DFT results

When the indium sulfide InS [No. 166] is calculated with HSE06+D3(BJ), the computed minimum vertical band gap is 1.651 eV. Measurements on InS (Pnnm) find a smallest direct gap of 2.45 eV (single crystal, 290 K, electroreflectance).
We ran r²SCAN on the Co-Ni compound Co3Ni8 [No. 12] and found that its elastic stiffness constant C44 is 169 GPa, its elastic stiffness constant C55 is 99.9 GPa, its elastic stiffness constant C66 is 151 GPa, its elastic stiffness constant C15 is -34.4 GPa, its elastic stiffness constant C25 is -18.6 GPa and its elastic stiffness constant C35 is 43.0 GPa.
When the lanthanum nickel germanide LaNiGe2 [No. 166] is calculated with r²SCAN, the bulk resistivity at room temperature is 19 uOhm cm.
When BaAu2InSn [I-4m2] is calculated with r²SCAN, the average volume per atom is 26 Å^3/atom.
When ScCoSi [P4/nmm] (on the lattice of LuCoSi) is calculated with r²SCAN, the softest optical mode frequency at q = 0 (negative if unstable) is 166.9 1/cm.
When the silver iridium iodide Ag2IrI6 [No. 148] is calculated with r2SCAN+D3(BJ)-ATM, the average volume per atom is 32 Å^3/atom.
When La4AsP2N [Cmcm] is calculated with r2SCAN+rVV10, the elastic stiffness constant C11 is 134 GPa, the elastic stiffness constant C12 is 54.1 GPa, the elastic stiffness constant C13 is 35.8 GPa, the elastic stiffness constant C22 is 109 GPa, the elastic stiffness constant C23 is 41.5 GPa and the elastic stiffness constant C33 is 104 GPa.
We ran r²SCAN on the scandium gold silicide ScAuSi [No. 187] and found that its bare plasma frequency ω_pl is 1.47 eV, its √⟨v_F²⟩ is 3.86 ×10⁵ m/s, its interconnect figure of merit ρλ is 112 ×10⁻¹⁶ Ω m², its minimum unscreened plasma frequency is 1.19 eV, its largest principal plasma frequency is 1.60 eV and its ρλ product along the best axis is 108 ×10⁻¹⁶ Ω m².